Mg4RhCu [P4/mmm] by PBEsol -> lowest optical phonon frequency at Γ (imaginary shown as negative) 70.18 cm^-1, phonon contribution to the basal-plane electrical resistivity at 300 K 5.711 μΩ·cm, phonon-limited resistivity along the c axis at 300 K 6.525 μΩ·cm, electron-phonon coupling parameter 0.183, electronic MFP λe (T = 300 K) 22.91 nm
zinc(II) sulfide [P3m1], +2% isotropic strain within the (10-10) plane by r2SCAN -> lowest optical phonon frequency at Γ (imaginary shown as negative) 27.48 cm^-1
Zn3In2O6 [R3m], -1.5% isotropic strain within the (0001) plane by PBEsol -> lowest optical phonon frequency at Γ (imaginary shown as negative) 50.66 cm^-1
Hg5S4Se [Cm] by SevenNet-0 (machine-learned potential) -> lowest optical phonon frequency at Γ (imaginary shown as negative) 21.05 cm^-1
BaLaCu4 [P6/mmm], lattice parameters set to BaLaZn4 values by PET-OMat-S (machine-learned potential) -> lowest optical phonon frequency at Γ (imaginary shown as negative) 32.06 cm^-1
Ti5In [P-62m] by SevenNet-l3i5 (machine-learned potential) -> lowest optical phonon frequency at Γ (imaginary shown as negative) 61.10 cm^-1
HfTiPd2W2 [Imm2], ε_[010] = +1.5%, uniaxial by r2SCAN -> lowest optical phonon frequency at Γ (imaginary shown as negative) -36.05 cm^-1
lithium gallium oxide [I-42d] by PBEsol -> lowest optical phonon frequency at Γ (imaginary shown as negative) 204.2 cm^-1, mean clamped-ion dielectric constant 3.382, n_avg (long-wavelength limit, mean over directions) 1.839, optical birefringence (extraordinary minus ordinary) 0.051; vs measured: LiGaO2 (Pna21): electronic permittivity = 3.027 (along a, ellipsometry), refractive index = 1.7343 (single crystal, at 600 nm, least principal value)
Ta6C5 [C2/m], -2% isotropic strain within the (001) plane by SevenNet-l3i5 (machine-learned potential) -> lowest optical phonon frequency at Γ (imaginary shown as negative) 92.31 cm^-1
AgInI4 [I-4], external pressure of 3 GPa by r2SCAN -> lowest optical phonon frequency at Γ (imaginary shown as negative) 37.20 cm^-1
W4Nb3 [R3m] by MACE-MPA-0 (machine-learned potential) -> lowest optical phonon frequency at Γ (imaginary shown as negative) 129.4 cm^-1
Ti2AlN MAX phase, +1% isotropic strain within the (0001) plane by CHGNet 0.3.0 (machine-learned potential) -> lowest optical phonon frequency at Γ (imaginary shown as negative) 38.85 cm^-1